DFT results

Within r2SCAN, interstitial hafnium (Hf_i) diffusion in zinc-blende GaAs (1+ charge state, unpaired electrons: 3) (remark: The search reached its limit of time before it had tried every likely hop, so a lower path is likelier than usual; If the spin changes on the way, to 1 unpaired electrons, the barrier in r2SCAN could be as low as 0.88 eV) is found to have a migration energy Em for 3D transport of 1.72 eV.
tetragonal Cs2PoI4 [I4/mmm] was studied in r2SCAN+rVV10, where its conduction-band density-of-states effective mass equals 2.5 mₑ, its effective density of states in the conduction band at room temperature equals 1e+20 cm^-3, its energy of the next conduction band above the lowest one equals 0.73 eV, its hole effective mass mh* equals 6.1 mₑ, its DOS effective mass m*_DOS (holes) equals 8.5 mₑ and its NV (300 K) equals 6.3e+20 cm^-3.
Within r2SCAN+rVV10, Au(111) on Sr-ended SrZrO3(101) (orthorhombic perovskite structure) is found to have an interface distance d_int of 2.57 Å.
Within B3PW91, rhombohedral In3YGe4O14 [R-3m] is found to have a theoretical bandgap of 3.78 eV.
NbTiMo4 [P3m1] was studied in optB86b-vdW, where its volume equals 15.9 Å^3/atom.
trigonal CuCd5 [P-3m1] (keeping the Ag5Cu lattice) was studied in r2SCAN, where its DOS near EF (about ±0.2 eV) equals 0.254 states/eV per atom, its orientationally averaged unscreened plasma frequency equals 8.245 eV, its Drude ħω_p (ab-plane component) equals 8.464 eV, its free-carrier plasma energy in the c direction equals 7.790 eV, its orientationally averaged ρλ figure of merit equals 9.578 10⁻¹⁶ Ω m² and its resistivity–mean free path product in the basal plane equals 8.754 10⁻¹⁶ Ω m².
monoclinic SrRuP2O8 [C2/m] was studied in r2SCAN, where its magnetization M equals 0.00 μB per atom.
Within HSE06 + SOC, electrons as charge carriers in trigonal MgBi2Ba3O9 [P-3m1] is found to have a highest power factor normalised by the relaxation time at room temperature of 1.6 ×10¹⁰ W/(m K² s), a highest power factor normalised by the relaxation time at 600 K of 4.5 ×10¹⁰ W/(m K² s) and a highest power factor normalised by the relaxation time at 900 K of 8.3 ×10¹⁰ W/(m K² s).
Within r2SCAN shifted to the HSE06 gap + SOC, monoclinic Pb3Te2At2 [C2/m] is found to have a refractive index along the b axis at 589 nm of 3.99, an index of refraction at 589 nm approximately perpendicular to the bc-plane of 4.15 and a refractive index at 589 nm at 4° to the c axis of 4.26.
hexagonal InAg2Ca4 [P6_3/mmc] was studied in r2SCAN, where its spectral width of the hyperbolic regime equals 0.00 eV and its average interband dielectric loss factor ε″ over the 800–2500 nm band equals 44.
SrNi2Si [Pmmn] was studied in r2SCAN, where its shear elastic modulus equals 32.1 GPa, its modulus of elasticity in tension equals 84.8 GPa, its Poisson's ratio (μ) equals 0.32, its ρ equals 5.27 g/cm^3, its bulk modulus equals 76.4 GPa and its universal anisotropy factor AU equals 2.5.
amorphous As39Se61 was studied in r2SCAN+rVV10 (remark: a learned potential made the glass), where its harmonic cV at 500 K equals 0.316 J/(g K) and its harmonic cV at 600 K equals 0.318 J/(g K).
Within r2SCAN + SOC, C18H16O5S [P-1] is found to have a valence-band spin-splitting energy of 0.00 meV, a VB spin-splitting coefficient α of 0.00 eV Å, a spin-splitting energy ΔE (CB) of 0.00 meV and a spin-splitting strength α in the conduction band of 0.00 eV Å.
Within r2SCAN, orthorhombic Y2CN3Br [Cmmm] is found to have a me*[010] of 0.53 mₑ, an effective mass of electrons along the crystallographic c axis of 0.77 mₑ and an electron m* (∥ a) of 1.1 mₑ.
Within r2SCAN, BaAg2Au3 [Cmcm] is found to have a PDOS(EF) of barium 5d orbitals per eV per atom of Ba of 0.37, a PDOS(EF) of silver 4d orbitals per eV per atom of Ag of 0.052 and a PDOS(EF) of gold 5d orbitals per eV per atom of Au of 0.057.
hexagonal Al9Pd2Sr [P6/mmm] was studied in r2SCAN, where its real permittivity ε′ at 633 nm equals 1.5 and its ε2 at 633 nm equals 43.
Within r2SCAN, orthorhombic YGeSb [Cmcm] is found to have a Sb 5s orbital occupancy per atom of 1.6, an EF-referenced center of mass of the occupied Sb 5s partial DOS of -9.63 eV, a Sb 5p orbital occupancy per atom of 3.4 and an EF-referenced center of mass of the occupied Sb 5p partial DOS of -3.45 eV.
cubic Hg3BaNa4F12 [Im-3] was studied in r2SCAN + SOC, where its valence-band spin-orbit splitting ΔSO equals 0.031 eV, its valence-band spin-splitting energy equals 0.00 meV, its VB spin-splitting coefficient α equals 0.00 eV Å, its spin-splitting energy ΔE (CB) equals 0.00 meV and its spin-splitting strength α in the conduction band equals 0.00 eV Å.
Within r2SCAN, monoclinic Li6Rb5B11O22 [C2] is found to have a volume of 12.4 Å^3/atom. Experiment gives it a volume of 12.34 Å³/atom (153 K, diffraction).
Within r2SCAN, tetragonal Al2ZnPt9 [P4/mmm] is found to have a DOS(EF) (with SOC) of 0.76 per eV per atom and a SOC-corrected cohesive energy of 5.15 eV atom⁻¹.
Within r2SCAN, tetragonal Zn5CuPt4 [P4/mmm] is found to have an unscreened Drude plasma energy of 6.81 eV, a minimum unscreened ħω_p over polarizations of 6.34 eV, a localised surface plasmon Q factor (−ε1/ε2) for 633 nm light of 0.71, an absorptance averaged over the solar spectrum in the opaque limit of 31 %, a visible light transmittance of a 10 nm film of 33 % and a spectral width of the hyperbolic regime of 0.00 eV.
monoclinic SrAs2 [P2_1/m] was studied in r2SCAN+rVV10, where its formation enthalpy equals -0.92 eV atom⁻¹.
Within r2SCAN, K2UTeO7 [P21/c] is found to have a convex hull distance ΔE_hull of 0.0 meV per atom, an energy of cohesion of 4.94 eV atom⁻¹, a ρ of 5.33 g/cm^3 and an E_form (SOC) of -2.284 eV atom⁻¹.
Within PBEsol+DMFT, trigonal InAg2PdCo [P3m1] ((0001) in-plane biaxial strain of +1.6%) is found to have a largest paramagnetic-state d-shell local moment at long times of 1.899 μB and a largest unscreened (instantaneous) d-shell local moment of 1.973 μB.
KSbS2 [C2/c] was studied in r2SCAN+rVV10, where its shear elastic modulus equals 9 GPa and its modulus of elasticity in tension equals 24 GPa.
monoclinic Sn5Au3Sb [P2/m] was studied in HSE06, where its theoretical SOC-corrected band gap equals 0.00 eV.
Electrons as charge carriers in CuAu-ordered Ga2AsP was studied in HSE06 + SOC, where its maximum PF/τ at room temperature with a Seebeck coefficient of at least 100 μV/K in magnitude equals 16 ×10¹⁰ W/(m K² s) and its maximum PF/τ at 600 K with a Seebeck coefficient of at least 100 μV/K in magnitude equals 65 ×10¹⁰ W/(m K² s).
Within HSE06, monoclinic NpU2Tl3S6 [C2/m] is found to have a theoretical bandgap of 0.81 eV.
Within PBEsol, tetragonal Ru2BaBGe2 [P4/mmm] is found to have a lowest zone-center optical phonon frequency (negative if imaginary) of -95.74 cm-1.
Rh2O3 [Pbcn] (at 600 K) was studied in r2SCAN, where its single-grain lattice thermal conductivity κl (a axis, 100 nm grain) equals 11 W/(m·K), its b-axis lattice thermal conductivity of a single 100 nm grain equals 13 W/(m·K) and its single-grain lattice thermal conductivity κl (c axis, 100 nm grain) equals 14 W/(m·K).
MgB2C2 [Pnnm] was studied in r2SCAN+D3(BJ)-ATM, where its theoretical lowest direct bandgap equals 2.067 eV.
scrutinyite (PbO2) was studied in HSE06, where its theoretical Eg^dir equals 0.28 eV and its theoretical SOC-corrected band gap equals 0.29 eV. When PbO2 (β, P42/mnm) is measured, the optical gap is 1.7 eV.